| Compound | Space group | System | experimental value | Theory | Remark | Static dielectric constant ε0 |
|---|---|---|---|---|---|---|
| hexagonal KCa(CO3)F | P-6m2 | - | - | r2SCAN | - | 7.4 |
| α-AgGaO2 | R-3m | - | - | r2SCAN | - | 10.6 |
| tetragonal MgBeHg2Te4 | I-42m | - | - | r2SCAN | doubtful | 14.7 |
| zinc-blende MgSe | F-43m | - | - | LDA | - | 7.1 |
| Ag3CrO4F | P-43m | - | - | r2SCAN | - | 10.8 |
| trigonal KLiZnTe2 | P3m1 | - | - | PBEsol | doubtful | 10.4 |
| gahnite (ZnAl2O4) | - | - | static permittivity = 8.5 (spinel, ceramic, at microwave frequency) | LDA | - | 8.6 |
| triclinic BiAsTa2O8 | P-1 | - | - | r2SCAN | - | 25.2 |
| La2GeMoO8 | I-4 | +2.4% biaxial strain in the (001) plane, other dimensions held | - | PBEsol | - | 18.9 |
| KSH | P21/m | - | - | r2SCAN | - | 5.8 |
| β-Y2Si2O7 | C2/m | +1.5% biaxial strain in the (100) plane, other dimensions held | - | PBEsol | - | 9.5 |
| monoclinic LuSe2 | C2/m | - | - | PBEsol | - | 14.1 |
| triclinic GeTeSe | P1 | - | - | r2SCAN and r2SCAN+rVV10 | - | 13.4 |
| BaAlGaSe4 | Ama2 | +1.5% uniaxial strain along [001] | - | r2SCAN | - | 8.7 |
| Cd2P3Cl | C2/c | - | - | r2SCAN | - | 13.5 |
| orthorhombic BaSrMgAs2 | Cmc2_1 | - | - | r2SCAN+D3(BJ)-ATM | - | 14.9 |
| perovskite GdScO3 | - | - | static permittivity = 23.8 (capacitance at room temperature) | PBEsol | - | 28.1 |
| trigonal EuMg2Bi2 | P-3m1 | - | - | PBEsol+U | - | 20.9 |
| rhombohedral MgMnTi2O6 | R3 | - | - | r2SCAN+U and HSE06 | - | 19.4 |
| tetragonal PbMn(SO4)2 | P4_32_12 | - | - | r2SCAN+U and HSE06 | - | 13.0 |
| tetragonal Al2CS | P-4m2 | - | - | r2SCAN | - | 9.9 |
| KFe3(SeO4)2(OH)6 | R-3m | - | - | r2SCAN+U and HSE06 | - | 8.2 |
| CaTi2O4-type MgAl2O4 | - | +1.5% [100] uniaxial strain | unstrained MgAl2O4 (Fd-3m): static permittivity = 8.2 | r2SCAN | - | 15.4 |
| orthorhombic LaAuOTe | Cmme | - | - | r2SCAN | - | 18.4 |